DFT results

1. ScZr3N in Pm-3m: r2SCAN+rVV10 volume 18.9 Å³/atom
2. Cu4As6N12O in I-43m, at 6 GPa: r²SCAN volume 12.3 Å³/atom
3. Ba4Nb14O23 in Cmmm: r²SCAN volume 13.2 Å³/atom; vs lab value: volume 13.10 Å³/atom (diffraction)
4. Ni2Mo3O8 in P63mc: AM05 volume 10.6 Å³/atom
5. C20H18 in C2, ε_biax = +3.6% in the (001) plane: r2SCAN+D3(BJ) volume 9.0 Å³/atom; vs lab value: unstrained C20H18 (C2): volume 9.16 Å³/atom (130 K, diffraction)
6. Sc6Ga2BC in Fm-3m: GGA-PBEsol volume 18.2 Å³/atom
7. Yb4Mg3H14 in P-62m: r²SCAN volume 10.3 Å³/atom
8. Ni2CrS4 in Imma: r²SCAN volume 15.9 Å³/atom
9. Hf2NiSn3 in R-3m: PET-OMat-S (machine-learned potential) volume 20.4 Å³/atom
10. Cd4SeSPo2 in C2: GGA-PBEsol volume 31.4 Å³/atom
11. silver(I) fluoride (AgF) in P63/mmc: DFT-LDA (remark: doubtful: it relaxed to a cell whose proportions differ from the given one's by over 8%) volume 12.7 Å³/atom; vs lab value: AgF (Fm-3m): volume 14.89 Å³/atom (diffraction)
12. B1 titanium carbide: WC volume 9.9 Å³/atom; vs lab value: volume 10.13 Å³/atom (diffraction)
13. CdBe3S3Se in Pmm2, -3% axial strain in the [100] direction: GGA-PBEsol volume 16.9 Å³/atom
14. C14H14N4O6 in P-1, at 1 GPa: HSE06+D3 volume 8.5 Å³/atom; vs lab value: C14H14N4O6 (P-1) at ambient pressure: volume 9.08 Å³/atom (100 K, diffraction)
15. rhombohedral tricalcium silicate in R3m, -0.5% axial strain in the [0001] direction: r²SCAN volume 13.6 Å³/atom; vs lab value: unstrained Ca3SiO5 (R3m): volume 13.10 Å³/atom (diffraction)
16. AuSb2O6 in P42/mnm: r²SCAN volume 12.3 Å³/atom